Simulation summary

monoclinic Na4AlGaF10 [C2/m] / PET-OMat-S (machine-learned potential) / atomic volume 13 A^3/atom
trigonal HfTiInN [P-3m1] / HSE06 / atomic volume 16 A^3/atom
orthorhombic Sc2Pt4GaGe [Amm2] / r2SCAN / atomic volume 17 A^3/atom
V5F11 [P21/c] / r2SCAN+U / atomic volume 14 A^3/atom
orthorhombic tridymite (silica) [C2221], +0.5% isotropic strain within the (001) plane / r2SCAN / atomic volume 15 A^3/atom [expt.: unstrained SiO2 (C2221): volume 15.08 Å³/atom (diffraction)]
orthorhombic Zr3AlN [Cmcm] / PBEsol / atomic volume 17 A^3/atom
monoclinic CoAgAs [P21/m] / r2SCAN+rVV10 / atomic volume 15 A^3/atom
monoclinic LaNiGa11 [C2/m] / r2SCAN / atomic volume 18 A^3/atom
monoclinic AgMnO2 [C2/m] / r2SCAN (remark: not the ground state) / atomic volume 13 A^3/atom
HfV2C3 [P-3m1] / BEEF-vdW / atomic volume 10 A^3/atom
rhombohedral LaPd2Al [R-3m] / LDA / atomic volume 20 A^3/atom
hexagonal Ce2Mn3Cu9As7 [P-6] / r2SCAN / atomic volume 16 A^3/atom [expt.: volume 16.21 Å³/atom (173 K, diffraction)]
AlSb [F-43m], -2% biaxial strain in the (111) plane / PBEsol+SOC / atomic volume 29 A^3/atom [expt.: unstrained AlSb (F-43m): volume 28.86 Å³/atom (diffraction)]
tetragonal ordered SrSe0.8Te0.2 [I4/m] / BEEF-vdW / atomic volume 33 A^3/atom
K3SbO3 [P213] / r2SCAN / atomic volume 21 A^3/atom [expt.: volume 20.81 Å³/atom (293 K, diffraction)]
tetragonal La2Ta2O5Se2 [I4/mmm] / r2SCAN / atomic volume 18 A^3/atom
tetragonal Nb7Au [P4/mmm] / r2SCAN+SOC / atomic volume 18 A^3/atom
monoclinic Y2Sc3Ni2 [C2/m] / r2SCAN / atomic volume 22 A^3/atom
orthorhombic Ba2HfOS3 [Immm], -1% isotropic strain within the (001) plane / SevenNet-0 (machine-learned potential) / atomic volume 24 A^3/atom
orthorhombic lanthanum dicarbide [Immm] / r2SCAN / atomic volume 16 A^3/atom [expt.: LaC2 (I4/mmm): volume 16.95 Å³/atom (diffraction)]
CaTa4O11 [P6322] / BEEF-vdW / atomic volume 13 A^3/atom [expt.: volume 12.81 Å³/atom (diffraction)]
Tl3PmBi2S6 [C2/m] / r2SCAN+rVV10 / atomic volume 27 A^3/atom
rhombohedral V2Co3NiSi6 [R3m] / r2SCAN / atomic volume 13 A^3/atom
Mg5NbIr6 [Immm] / r2SCAN / atomic volume 15 A^3/atom
Ca2AgCuP2 [P-6m2] / PBEsol / atomic volume 19 A^3/atom
orthorhombic TiNb3Ga4 [Pmm2] / PET-MAD-S 1.6 (machine-learned potential) / atomic volume 16 A^3/atom
trigonal KSrPrBr6 [P-31c] / r2SCAN+rVV10 / atomic volume 38 A^3/atom
orthorhombic Ge3SeTe2 [Immm] / r2SCAN0 / atomic volume 25 A^3/atom
Pb2SiGe5 [Cm] / PBEsol / atomic volume 26 A^3/atom
tetragonal Zn4SSe2Te [I-42m] / SCAN0 (remark: doubtful: the cell isn't fully relaxed) / atomic volume 23 A^3/atom
CuAl2AsS2 [I-4m2] / r2SCAN+D3(BJ)+SOC / atomic volume 19 A^3/atom
orthorhombic Sr3Sn2O7 [Cmcm] / r2SCANh / atomic volume 14 A^3/atom [expt.: volume 14.12 Å³/atom (diffraction)]